{"formula": "CsInSe2", "sg": "I4/mcm", "xc": "DFT (PBEsol)", "lowest q = 0 optical phonon frequency ν_opt (minus sign if imaginary) [cm-1]": 47.00, "average ε∞": 5.608, "average linear thermal expansion coefficient at room temperature [10⁻⁶/K]": 26.90, "basal-plane linear expansion coefficient α⊥ at room temperature [10⁻⁶/K]": 34.05, "αc at room temperature [10⁻⁶/K]": 12.60, "heat-capacity-weighted average of the mode Grüneisen parameters at room temperature": 1.293}
{"formula": "FO₃V₂", "sg": "Cmcm", "xc": "r2SCAN+U+rVV10", "volume per atom [Å^3/atom]": 10.4}
{"formula": "Cl₆SZr", "sg": "P-1", "xc": "r2SCAN+rVV10", "ρ [g/cm3]": 2.52, "atomization energy per atom [eV atom⁻¹]": 3.54}
{"formula": "Sb2Te3", "case": "sheet, two layers, turned 180°, Te over Te", "xc": "MACE-MPA-0+D3(BJ) (machine-learned potential)", "binding energy per unit area between the two layers [J/m²]": 0.277}
{"formula": "TiP-type HfP", "sg": "P6₃/mmc", "xc": "r2SCAN meta-GGA", "ρ [g/cm3]": 9.68, "energy relative to competing phases [meV/atom]": -151, "atomization energy per atom [eV atom⁻¹]": 6.31, "DOS(EF) [per eV per atom]": 0.27, "lab value": "density 9.78 g/cm³ (X-ray)"}
{"formula": "NdNi₂O₄", "sg": "I4₁/a", "xc": "DFT (PBE)", "ρ [g/cm3]": 6.72, "energy relative to competing phases [meV/atom]": -26, "DOS(EF) [per eV per atom]": 0.58}
{"formula": "NbSeTe₂", "sg": "P2₁/m", "xc": "r2SCAN+rVV10", "remark": "the magnetic order is undecided", "maximum magnetic moment on an individual atom [Bohr magnetons]": 0.13, "μ_0M_s [T]": 0.02, "unsigned degree of spin polarisation at EF [%]": 28, "energy by which FM order is favored over the best competing order [meV per magnetic atom]": 1}
{"formula": "Ba₂BrP₇", "sg": "P2₁/m", "xc": "r2SCAN+rVV10", "formation enthalpy [eV atom⁻¹]": -0.94}
{"formula": "A15 IrV₃", "xc": "LAK", "calculated VBM–CBM gap [eV]": 0.00, "lab value": "band gap 0 eV (A15, a metal, no gap)"}
{"formula": "wurtzite CGe", "case": "(0001)-plane biaxial strain: +2%", "xc": "DFT (PBEsol)", "lowest q = 0 optical phonon frequency ν_opt (minus sign if imaginary) [cm-1]": 150.0, "orientation-averaged phonon thermal conductivity at room temperature [W/mK]": 191.3, "lattice contribution to the thermal conductivity normal to the c axis at room temperature [W/mK]": 191.6, "c-axis component of the lattice thermal conductivity tensor at room temperature [W/mK]": 190.9, "mean phonon thermal conductivity κph at room temperature, excluding phonon-isotope scattering [W/mK]": 677.7}
{"formula": "BiI₃Rb₄Sn", "sg": "P-3m1", "xc": "r2SCAN+rVV10", "calculated VBM–CBM gap [eV]": 0.20}
{"formula": "ordered Ta₀.₅Nb₀.₅C", "sg": "P4/mmm", "xc": "DFT (PBEsol)", "Debye temperature from elastic constants [K]": 687.1}
{"formula": "GeLi₄Si", "sg": "R3m", "xc": "PBEsol with the coupling to phonons", "electronic specific heat coefficient γ [mJ/(mol K²)]": 3.11}
{"formula": "BaIrO₃", "sg": "Pnma", "xc": "DFT (PBE)", "maximum magnetic moment on an individual atom [Bohr magnetons]": 0.09, "μ_0M_s [T]": 0.00, "unsigned degree of spin polarisation at EF [%]": 0.0, "energy by which FM order is favored over the best competing order [meV per magnetic atom]": -3, "lab value": "BaIrO3 (C2/m): net moment 0.006 μB/atom (a weak ferromagnet's, saturated only at 20 T, at 5 K)"}
{"formula": "CsP2ON3", "sg": "Imma", "xc": "r2SCAN+rVV10", "ρ [g/cm3]": 4.20, "atomization energy per atom [eV atom⁻¹]": 4.70}
{"formula": "Ag₃F₁₂Sc", "sg": "R-3", "xc": "r2SCAN+rVV10", "volume per atom [Å^3/atom]": 13.6}
{"formula": "F₆HfNa₂", "sg": "P4₂/mnm", "xc": "HSE06 hybrid DFT", "calculated smallest direct band-gap energy Eg,dir [eV]": 9.39}
{"formula": "Ag₄Sc", "sg": "I4/m", "case": "(121) face", "xc": "r2SCAN+rVV10", "electron work function [eV]": 4.32}
{"formula": "BaGa2Te4", "sg": "C222", "xc": "r2SCAN+rVV10", "ρ [g/cm3]": 5.22, "atomization energy per atom [eV atom⁻¹]": 3.44}
{"formula": "CMoW", "sg": "I-4m2", "xc": "DFT (PBEsol)", "c33 [GPa]": 526.6, "c44 [GPa]": 161.6, "Drude plasma energy ħω_p averaged over directions [eV]": 4.780, "in-plane Drude plasma frequency [eV]": 4.925, "bare c-axis plasma frequency ωp,c [eV]": 4.476, "direction-averaged ρλ [10⁻¹⁶ Ω m²]": 11.50}
{"formula": "AcIn₃", "sg": "Pm-3m", "case": "(211) face", "xc": "r2SCAN+rVV10", "surface energy [J/m²]": 0.62}
{"formula": "LiIrZnAl", "sg": "F-43m", "xc": "DFT (PBEsol)", "volume per atom [Å^3/atom]": 13.3}
{"formula": "rutile-type O₂Os", "case": "(001)-plane biaxial strain: +2%", "xc": "DFT (PBE)", "N(E) within ~0.2 eV of EF [states/eV per atom]": 0.542}
{"formula": "LiP₂Se₆Y", "sg": "R3", "xc": "r2SCAN+D4", "ρ [g/cm3]": 4.13, "energy relative to competing phases [meV/atom]": -22}